Calculations on the (110) surface of Mn2GaGe (I4mm) (7.7 Å film) with hybrid DFT (HSE06) yield a magnetic moment of 1.92 Bohr magnetons per atom. Calculations on Co2 Ge1 Mn1 (Fm3̄m) (biaxially strained by +1.5% in the (001) plane) with hybrid DFT (HSE06) yield a magnetic moment of 1.54 Bohr magnetons per atom. As measured, unstrained Co2 Ge1 Mn1 (L21, Fm-3m) has a saturation moment per atom of 1.28 μB (spontaneous magnetisation at 4.2 or 5 K). Calculations on Cs2 Mn1 S4 Sn1 (Fddd) with r²SCAN+rVV10 yield a magnetic moment of 0.00 Bohr magnetons per atom. With hybrid DFT (HSE06), we obtain for Zr2Nb3CrN6 (P3m1) (spins alternating (10-10) planes) a magnetic moment of 0.00 Bohr magnetons per atom. Calculations on Co2 Fe1 Pd1 Se6 (R3) with DFT (r2SCAN) yield a magnetic moment of 0.33 Bohr magnetons per atom. Calculations on Ca2 Fe1 Mo1 O6 (Fm3̄m) with hybrid DFT (HSE06) yield a magnetic moment of 0.00 Bohr magnetons per atom. When Ca2 Fe1 Mo1 O6 (monoclinic double perovskite, P21/c) is measured, the saturation moment per atom is 0.37 μB (ceramic, SQUID magnetometry). With MGGAC, we obtain for Al1 Cr2 O6 Sc1 (R3) (+1.6% uniaxial strain parallel to [0001]) a magnetic moment of 0.60 Bohr magnetons per atom. With DFT (r2SCAN), we obtain for Ba6SrI14 (R-3) a magnetic moment of 0.00 Bohr magnetons per atom. Calculations on Cl8 Cu1 Li2 Pu1 (P1̄) with r²SCAN+U+rVV10 yield a magnetic moment of 0.00 Bohr magnetons per atom. With DFT (r2SCAN), we obtain for Hf2MnPt9 (P4/mmm) (spins alternating (100) planes) a magnetic moment of 0.00 Bohr magnetons per atom. With DFT (r2SCAN), we obtain for Au6 Si3 Y2 (P6̄2m) a magnetic moment of 0.00 Bohr magnetons per atom. With r²SCAN+rVV10, we obtain for Cl2 S3 Tl8 (C2/m) a magnetic moment of 0.00 Bohr magnetons per atom. Calculations on CuTa2O6 (P21/c) with hybrid DFT (HSE06) yield a magnetic moment of 0.00 Bohr magnetons per atom. Calculations on CsCoHP3O10 (C2) with r²SCAN+U yield a magnetic moment of 0.00 Bohr magnetons per atom. Calculations on Ir1 O6 Ru1 Sr2 (R3̄) with DFT (r2SCAN) yield a magnetic moment of 0.30 Bohr magnetons per atom. Calculations on C1 S5 Sr1 Zr3 (Pbam) with DFT (r2SCAN) yield a magnetic moment of 0.00 Bohr magnetons per atom. With DFT (r2SCAN), we obtain for Ir1 Li4 O6 Sn1 (C2) a magnetic moment of 0.00 Bohr magnetons per atom. With r²SCAN+rVV10, we obtain for O10 Te8 Th9 (I4/mmm) a magnetic moment of 0.00 Bohr magnetons per atom. Calculations on Cu1 Fe1 Pd1 (P2₁/m) with DFT (r2SCAN) yield a magnetic moment of 1.10 Bohr magnetons per atom. With DFT (r2SCAN), we obtain for K1 Mn1 O8 Se2 (P1̄) a magnetic moment of 0.00 Bohr magnetons per atom. Calculations on O5 Pb2 Re1 (P2/c) with DFT (r2SCAN) yield a magnetic moment of 0.00 Bohr magnetons per atom. With DFT (r2SCAN), we obtain for B3 Mn1 Mo1 (Cmcm) a magnetic moment of 0.41 Bohr magnetons per atom. With DFT (r2SCAN), we obtain for Li3 Sn1 (Fm3̄m) a magnetic moment of 0.00 Bohr magnetons per atom. With DFT (r2SCAN), we obtain for Ti9Ga2Al (P4/mmm) a magnetic moment of 0.00 Bohr magnetons per atom. With r²SCAN+rVV10, we obtain for As2 Eu2 K1 Rb1 (P4mm) a magnetic moment of 2.33 Bohr magnetons per atom. With r²SCAN+U, we obtain for Fe1 O8 Se2 Tl1 (R3̄) a magnetic moment of 0.00 Bohr magnetons per atom. Calculations on As1 Cs1 O6 Te1 (P312) with DFT (r2SCAN) yield a magnetic moment of 0.00 Bohr magnetons per atom. Calculations on Li3CeP2 (P-3m1) with DFT (r2SCAN) yield a magnetic moment of 0.17 Bohr magnetons per atom. Calculations on Co3 Rh2 (C2/m) with DFT (r2SCAN) yield a magnetic moment of 1.57 Bohr magnetons per atom. Calculations on Rb2CuF6 (I4/mmm) with DFT (r2SCAN) yield a magnetic moment of 0.00 Bohr magnetons per atom. With WC, we obtain for the (010) surface of W2MoVO8 (Cmmm) (3.4 Å film) (remark: doubtful) a magnetic moment of 0.46 Bohr magnetons per atom. With hybrid DFT (HSE06), we obtain for Be7 Mn2 O11 (P2₁) a magnetic moment of 0.00 Bohr magnetons per atom.